Calculated properties

## NbHgSe3 (P2_1, no. 4)
r²SCAN+rVV10 results
mean atomic volume: 26.1 Å^3/atom

## indium bismuthide (Fm-3m, no. 225)
r²SCAN+rVV10 results
mean atomic volume: 30.1 Å^3/atom
observed: InBi (P4/nmm): volume 29.88 Å³/atom (diffraction)